Computed values

[DFT (PBEsol)] zinc-blende indium monoantimonide, +1.5% biaxial strain in the (111) plane: softest optical mode frequency at q = 0 (negative if unstable) = 167.7 cm-1, mean phonon thermal conductivity κph at a temperature of 300 K = 13.08 W m-1 K-1, phonon thermal conductivity κph in the plane normal to c at 300 K = 13.00 W m-1 K-1, c-axis lattice thermal conductivity at 300 K = 13.24 W m-1 K-1, isotropic average of the lattice thermal conductivity tensor at 300 K in the absence of isotopic disorder = 13.16 W m-1 K-1 [expt.: InSb (F-43m): thermal conductivity = 0.16 W/(cm K) (300 K, lattice part, n-type); unstrained InSb (F-43m): thermal conductivity = 20 W/(m K) (300 K); unstrained InSb (cubic, F-43m): thermal conductivity = 0.17 W/(cm K) (300 K)]
[HSE06+D3(BJ)] MoSbBi in I4/mmm: calculated energy band gap = 0.0 eV
[DFT (r2SCAN)] Wadsley–Roth WNb12O33 (remark: signs depend on the cell's orientation): piezoelectric matrix element e34 (stress-charge form) = -0.01 C/m², piezoelectric matrix element e36 (stress-charge form) = -0.05 C/m²
[DFT (r2SCAN)] antiperovskite PdMn3N: ε2^inter(0.5 eV) = 45, ε2^inter(0.75 eV) = 26, ε2^inter(1 eV) = 27, ε2^inter(1.25 eV) = 26, ε2^inter(1.5 eV) = 17, ε2^inter(2 eV) = 15
[r²SCAN+U] Ni3ZnO7 in R-3, at 600 K: third-order force as a percentage of the second-order force for classical thermal displacements = 18, Γ_4ph as a percentage of Γ_total for heat-carrying phonons = 10, percentage of κ_lat carried by phonon coherences = 5
[PBEsol+DMFT] InMg3Co in P4/mmm: largest screened d-shell local moment in the paramagnetic phase = 0.208 μ_B, maximum instantaneous local moment of a d shell = 1.231 μ_B, quasiparticle mass renormalisation = 1.325
[r²SCAN+rVV10] amorphous In71Ge29 oxide (remark: a learned potential made the glass): high-frequency dielectric constant = 4.09, εs = 15.3
[DFT (PBEsol)] AlPd6Ta in P4/mmm, +1% uniaxial strain along [001]: volume per atom = 15 A^3/atom
[DFT (r2SCAN)] Hf2SnN4 in Imma: net magnetization = 0.0 μ_B/atom
[DFT (PBEsol)] Zn3Rh2La in P6/mmm, -1% uniaxial strain along [1-100]: softest optical mode frequency at q = 0 (negative if unstable) = 85.74 cm-1
[vdW-DF3-opt2] ordered MgS0.5Se0.25Te0.25 in I-42m: conduction-band effective mass = 0.24 m0
[DFT (r2SCAN)] Ga3TlCs2F12 in R-3m: volume per atom = 16 A^3/atom